Task: estimate the DFT (PBE) result for the lead iron titanium oxide PbFe2TiO6 (R3) (remark: doubtful).
Answer: electron effective mass 5.45 m₀

Experimentally, MnO(OH) (monoclinic, P21/c) has a formation enthalpy of -577 kJ/mol (298 K).
Task: estimate the r2SCAN+U result for MnO(OH) (Cmc21).
Answer: formation enthalpy -1.66 eV atom⁻¹

Experiment gives Li3N (P6/mmm) a band gap of 2.2 eV (300 K).
Q: What does DD-r2SCANH give for β-Li3N (P63/mmc)?
A: The calculated bandgap energy is 3.07 eV.

Q: What does DFT (PBE) give for the silver tantalum selenide Ag3TaSe4 (I-42m)?
A: The total magnetic moment per atom is 0.00 μ_B/atom.

Q: What does PBEsol+DMFT at 600 K with a fixed double counting give for the titanium nickel phosphide TiNiP (Pnma)?
A: The minimum of the magnetic-ion character at the VBM and at the CBM (DMFT, 0 if gapless or if the gap is set by a wide band) is 0.0 %.

In the lab, unstrained InGaP2 (alloy, F-43m) shows a band gap of 1.9 eV (295 K).
Q: What does HSE06@PBE give for CuAu-ordered InGaP2 (P-4m2) (-2% isotropic strain within the (001) plane)?
A: The calculated direct gap Eg,dir is 1.833 eV.

Task: estimate the r2SCAN+D3(BJ) result for a two-dimensional (2D) nanosheet of zirconium tin sulfide ZrSn2S6 (C2/m) (number of layers: 1).
Answer: energy of cleavage 0.29 J/m²

Task: estimate the r2SCAN meta-GGA result for thortveitite-type Ca2As2O7 (C2/m).
Answer: D_calc 3.59 g/cm^3 and E_coh 4.98 eV atom⁻¹

Q: What does rVV10 give for rock-salt TiC (Fm-3m) (-0.8% biaxial strain in the (110) plane)?
A: The N(E) within ~0.2 eV of EF is 0.151 states/eV per atom, the mean Fermi velocity ⟨vF⟩ is 5.528 10⁵ m/s, the ħω_p (directional average) is 3.556 eV, the (ρλ)_avg over directions is 23.80 10⁻¹⁶ Ω m², the E_strain is 2.263 meV per atom and the average in-plane stress (tensile positive) is -4.301 GPa.

Q: What does r2SCAN meta-GGA give for the nickel molybdenum nitride NiMoN2 (R3m)?
A: The D_calc is 8.05 g/cm^3, the E_coh is 5.26 eV atom⁻¹ and the N(EF) is 0.01 per eV per atom.

Task: estimate the r2SCAN meta-GGA result for the barium lanthanum niobium oxide Ba2LaNbO6 (R-3).
Answer: formation enthalpy -3.31 eV atom⁻¹

Q: What does PET-OMAD-S (machine-learned potential) give for rock-salt CaSe (pressure: 4 GPa)?
A: The isotropic shear modulus μ (Hill approximation) is 37.90 GPa, the isotropic Young's modulus in the Voigt–Reuss–Hill (VRH) scheme is 95.79 GPa, the c11 is 157.5 GPa, the c12 is 22.59 GPa, the c44 is 25.24 GPa and the Poisson's ratio from the Hill-averaged bulk and shear moduli is 0.264.